Computed values

Task: estimate the PET-OMat-S (machine-learned potential) result for MgCd4SeTe4 in No. 44 (remark: without LO-TO splitting).
Answer: highest Γ-point phonon frequency 263 cm-1

Task: estimate the DFT-PBEsol result for α-GeTe in R3m (+0.5% biaxial strain in the (0001) plane) (remark: without LO-TO splitting).
Answer: highest Γ-point phonon frequency 118 cm-1
Measurements on unstrained GeTe (R3m) find a highest zone-centre phonon of 123 cm⁻¹ (Raman).

Q: What does PET-MAD-S 1.6 (machine-learned potential) give for rock-salt PbS (ε_biax = -0.5% in the (110) plane) (remark: without LO-TO splitting)?
A: The highest Γ-point phonon frequency is 80 cm-1.
Measurements on unstrained PbS (Fm-3m) find a highest zone-centre phonon of 65 cm⁻¹ (at 300 K).

Task: estimate the DFT (r2SCAN) result for Ti3IrCo2 in No. 164 (remark: without LO-TO splitting).
Answer: highest Γ-point phonon frequency 286 cm-1

Task: estimate the PET-OMat-S (machine-learned potential) result for Co3Cu in No. 187 (remark: without LO-TO splitting).
Answer: highest Γ-point phonon frequency 277 cm-1

Task: estimate the DFT (r2SCAN) result for Ir4Co in R-3m (remark: without LO-TO splitting).
Answer: highest Γ-point phonon frequency 272 cm-1

Task: estimate the SevenNet-l3i5 (machine-learned potential) result for LaYGe2 in No. 38 (remark: without LO-TO splitting).
Answer: highest Γ-point phonon frequency 167 cm-1

Q: What does DFT (r2SCAN) give for Sr3IrO6 in No. 14 (remark: without LO-TO splitting)?
A: The highest Γ-point phonon frequency is 730 cm-1.

Task: estimate the DFT (r2SCAN) result for ordered Al0.5In0.5N in No. 115 (under uniaxial strain of +3% in the [100] direction, other dimensions fixed) (remark: without LO-TO splitting).
Answer: highest Γ-point phonon frequency 621 cm-1

Q: What does SG4 give for MgHg5Se4Te2 in No. 156 (remark: without LO-TO splitting)?
A: The highest Γ-point phonon frequency is 250 cm-1.

Q: What does DFT-PBEsol give for BaSr4Ca8 in No. 12 (remark: without LO-TO splitting)?
A: The highest Γ-point phonon frequency is 142 cm-1.

Q: What does DFT (r2SCAN) give for BeAl2O4 in No. 62 (remark: without LO-TO splitting)?
A: The highest Γ-point phonon frequency is 974 cm-1.

Q: What does PET-OMat-S (machine-learned potential) give for Sc4PAs3 in Cmmm (+3% uniaxial strain along [010], other dimensions held) (remark: without LO-TO splitting)?
A: The highest Γ-point phonon frequency is 280 cm-1.

Q: What does optB88-vdW give for NiPtAl2 in No. 123 (remark: without LO-TO splitting)?
A: The highest Γ-point phonon frequency is 322 cm-1.

Q: What does N12 give for B2NP in P3m1 (+1% biaxial strain in the (10-10) plane) (remark: without LO-TO splitting)?
A: The highest Γ-point phonon frequency is 940 cm-1.

Q: What does DFT (r2SCAN) give for NaIn2I3 in No. 71 (ε_biax = -1.5% in the (010) plane) (remark: without LO-TO splitting)?
A: The highest Γ-point phonon frequency is 141 cm-1.

Q: What does DFT-PBEsol give for BaSr2Pb3S6 in No. 12 (at the lattice parameters of BaCa2Pb3S6) (remark: without LO-TO splitting)?
A: The highest Γ-point phonon frequency is 255 cm-1.

Q: What does r2SCAN+D3(BJ) give for N in P63/mmc (at 0.5 GPa) (remark: without LO-TO splitting)?
A: The highest Γ-point phonon frequency is 2417 cm-1.
In experiments on N2 (Pa-3) at ambient pressure, the highest zone-centre phonon is 2328 cm⁻¹ (Raman).

Q: What does r2SCAN+rVV10 give for LiClO4·3H2O in No. 186 (remark: without LO-TO splitting)?
A: The highest Γ-point phonon frequency is 3723 cm-1.

Q: What does PET-OMat-S (machine-learned potential) give for NbRh3Ga2 in P4/mmm (remark: without LO-TO splitting)?
A: The highest Γ-point phonon frequency is 232 cm-1.

Task: estimate the EAM (force field) result for Cu2Pt3 in No. 164 (remark: without LO-TO splitting).
Answer: highest Γ-point phonon frequency 238 cm-1

Q: What does OFR2 give for 1T-PtS2 in P-3m1 (remark: without LO-TO splitting)?
A: The highest Γ-point phonon frequency is 336 cm-1.
Experiment gives PtS2 (P-3m1) a highest zone-centre phonon of 343 cm⁻¹ (film, Raman).

Q: What does PET-OMat-S (machine-learned potential) give for AgZn4 in No. 71 (remark: without LO-TO splitting)?
A: The highest Γ-point phonon frequency is 160 cm-1.

Task: estimate the DFT (r2SCAN) result for ordered Ba0.5Sr0.5F2 in No. 123 (remark: without LO-TO splitting).
Answer: highest Γ-point phonon frequency 340 cm-1

Task: estimate the rVV10 result for PF3 in No. 40 (remark: without LO-TO splitting).
Answer: highest Γ-point phonon frequency 775 cm-1

Q: What does DFT-PBEsol give for ordered Cd0.5Zn0.5Se in No. 156 (ε_biax = -2.4% in the (0001) plane) (remark: without LO-TO splitting)?
A: The highest Γ-point phonon frequency is 215 cm-1.

Task: estimate the DFT (r2SCAN) result for chalcopyrite Ga0.5Al0.5N (ε_biax = -0.75% in the (001) plane) (remark: without LO-TO splitting).
Answer: highest Γ-point phonon frequency 737 cm-1

Task: estimate the DFT (r2SCAN) result for Hf2Pt2AlBi in I-42d (remark: without LO-TO splitting).
Answer: highest Γ-point phonon frequency 299 cm-1

Task: estimate the hybrid DFT (HSE06) result for WNi3Zn2 in No. 123 (remark: without LO-TO splitting).
Answer: highest Γ-point phonon frequency 250 cm-1

Q: What does PBEsol+U give for pyrochlore Er2Ru2O7 (remark: without LO-TO splitting)?
A: The highest Γ-point phonon frequency is 725 cm-1.

Q: What does DFT-PBEsol give for CaBiO3 in No. 146 (at a pressure of 5 GPa) (remark: without LO-TO splitting)?
A: The highest Γ-point phonon frequency is 603 cm-1.

Task: estimate the DFT-PBEsol result for CdZn5S3Se3 in No. 156 (remark: without LO-TO splitting).
Answer: highest Γ-point phonon frequency 333 cm-1